rock-salt ZnO (space group Fm-3m, cubic); GW (G0W0@LDA); calculated band gap: 2.63 eV [observed: ZnO (hexagonal): band gap 3.2 eV (300 K, direct)]
HfSe$_{2}$I$_{2}$ (space group C2/m, monoclinic); r2SCAN+rVV10; density: 6.09 g/cm³; energy above competing phases: 17 meV/atom; cohesive energy: 3.96 eV/atom
Mo$_{2}$ZrCN$_{2}$ (space group P3m1, trigonal); PET-OMat-S (machine-learned potential); formation energy: -0.54 eV per atom
sodium iron gallium fluoride (NaFeGaF$_{6}$) (space group P4$_{2}$nm, tetragonal); r2SCAN; density: 4.02 g/cm³; energy above competing phases: 8 meV/atom; cohesive energy: 4.31 eV/atom
WSTe (space group R3m), sheet, 2 layers; PBE+D3(BJ); cleavage energy: 0.79 J/m²
YbLu2ScO6 (space group R3); r2SCAN; net magnetic moment: 0.10 μB per atom
GeSi$_{3}$ (space group P3m1, trigonal), -2.4% biaxial strain in the (0001) plane; GFN1-xTB (tight binding); lowest optical phonon at the zone centre (negative if imaginary): 73.82 cm⁻¹
Sr2ZrTiO6 (space group Fm-3m); LDA; volume: 12.6 Å³ per atom
Ga$_{2}$TeSe (space group P-3m1, trigonal), two-dimensional (2D) nanosheet, 2 layers; HSE06@PBE (remark: doubtful); surface electron affinity: 4.25 eV
purple gold (AuAl$_{2}$); PBEsol+D3(BJ); volume: 17.6 Å³ per atom [observed: volume 18.00 Å³/atom (diffraction)]
cesium beryllium oxide (Cs$_{2}$Be$_{2}$O$_{3}$) (space group P2$_{1}$/c, monoclinic), gap: G0W0; the Bethe-Salpeter equation (on r2SCAN's bands); binding energy of the lowest singlet exciton by the Bethe-Salpeter equation: 0.888 eV; height of the first bright exciton above the lowest singlet: 76 meV; separation of the lowest singlet from the first that isn't dark: 17 meV; total oscillator strength of the first bright exciton: 0.48 per nm³; best-polarised oscillator strength of the first bright exciton: 1.5 per nm³; height of the lowest singlet exciton above the lowest triplet: 121.2 meV
intermetallic TiAgAl (space group I4mm, tetragonal); r2SCAN; resistivity times mean free path, ρλ (mean over directions): 15.99 10⁻¹⁶ Ω m²; resistivity times mean free path, ρλ (in the basal plane): 14.51 10⁻¹⁶ Ω m²; resistivity times mean free path, ρλ (along c): 20.09 10⁻¹⁶ Ω m²; Poisson's ratio (Hill average): 0.275; longitudinal speed of sound in a polycrystal: 5.712 km/s; transverse speed of sound in a polycrystal: 3.185 km/s
t-barium tetrafluorostannate, atomically thin sheet, 1 layer; PBE+D3(BJ); cleavage energy: 0.27 J/m²
EuMgHF$_{3}$ (space group Cmc2$_{1}$, orthorhombic); r2SCAN (remark: the magnetic order is undecided); largest atomic moment: 6.72 μB; magnetisation: 1.05 T; lead of parallel spins over the best other order: 0.0 meV per magnetic atom
omeiite (OsAs$_{2}$); GW (G0W0@PBE); calculated band gap: 0.98 eV [observed: band gap 0.9 eV (powder, 300 K, optical reflectance)]
intermetallic W$_{7}$Ta (space group P-4m2, tetragonal); PET-MAD-S 1.6 (machine-learned potential); bulk modulus: 232 GPa